Computed values

crystal  space group  case  theory  remark  result  measured
Mg2Zn3Al  R-3m  +1.6% biaxial strain in the (0001) plane  DFT-PBEsol  -  lowest optical phonon at the zone centre (negative if imaginary) 66.06 cm⁻¹  -
Cd3Hg2Se5  R3m  -0.5% biaxial strain in the (10-10) plane  Stillinger-Weber (force field)  -  lowest optical phonon at the zone centre (negative if imaginary) 31.46 cm⁻¹  -
TeS₂ (tellurium disulfide)  R3̄m, No. 166  biaxially strained by -3% in the (0001) plane  rVV10  -  lowest optical phonon at the zone centre (negative if imaginary) 87.35 cm⁻¹  -
SrGaTaSe₅  C2/c, No. 15  -  DFT-PBEsol  -  lowest optical phonon at the zone centre (negative if imaginary) -94.47 cm⁻¹  -
Pb₂Cd₂S₃Te  Pm, No. 6  -  DFT-HSE06  -  lowest optical phonon at the zone centre (negative if imaginary) 25.96 cm⁻¹  -
Zn₄S₂SeTe  Pm, No. 6  -  DFT-PBEsol  -  lowest optical phonon at the zone centre (negative if imaginary) 45.86 cm⁻¹  -
YRuSi  P4/nmm  -  DFT-PBEsol  -  lowest optical phonon at the zone centre (negative if imaginary) 130.6 cm⁻¹; resistivity from phonons at 300 K (in the basal plane) 40.82 μΩ cm; resistivity from phonons at 300 K (along c) 37.24 μΩ cm; electron-phonon coupling constant λ 0.374; electrons' mean free path at 300 K 4.119 nm  -
CsYCdI₆  P312, No. 149  -  vdW-DF3-opt2  doubtful: it relaxed to a cell whose proportions differ from the given one's by over 8%  lowest optical phonon at the zone centre (negative if imaginary) 14.44 cm⁻¹  -
GaAl₂As₃  C222, No. 21  -  GFN1-xTB (tight binding)  -  lowest optical phonon at the zone centre (negative if imaginary) 55.68 cm⁻¹  -
LiYAuAl  F4̄3m, No. 216  -  MACE-MPA-0 (machine-learned potential)  -  lowest optical phonon at the zone centre (negative if imaginary) 122.7 cm⁻¹  -
Sc₄TiO₈  C2/m, No. 12  biaxially strained by +1.5% in the (010) plane  DFT-r2SCAN  -  lowest optical phonon at the zone centre (negative if imaginary) -195.5 cm⁻¹; mean electronic relative permittivity 4.426; long-wavelength refractive index (mean over directions) 2.104  -
CoAs2  P21/c  -  DFT-PBEsol  -  lowest optical phonon at the zone centre (negative if imaginary) 101.5 cm⁻¹; mean lattice thermal conductivity at 300 K 27.85 W/(m K); mean lattice thermal conductivity at 300 K with a single isotope of each element 27.85 W/(m K)  thermal conductivity 11.7 W/(m K) (polycrystal, 300 K, total thermal conductivity)
MgHfO₃ (magnesium hafnate)  C2/m, No. 12  -  r²SCAN+D3(BJ)  -  lowest optical phonon at the zone centre (negative if imaginary) 60.86 cm⁻¹; mean electronic relative permittivity 3.609; long-wavelength refractive index (mean over directions) 1.900  -
VMoSi3Ge  Cm  +1.5% biaxial strain in the (100) plane  PET-MAD-S 1.6 (machine-learned potential)  -  lowest optical phonon at the zone centre (negative if imaginary) 171.9 cm⁻¹  -
CrTiSiC3  P3m1  on the lattice of WTiSiC3  DFT-PBEsol  -  lowest optical phonon at the zone centre (negative if imaginary) 87.54 cm⁻¹  -
Sr3Ca3CoCu2Al3  Cm  at 0.5 GPa  DFT-PBEsol  -  lowest optical phonon at the zone centre (negative if imaginary) 68.05 cm⁻¹  -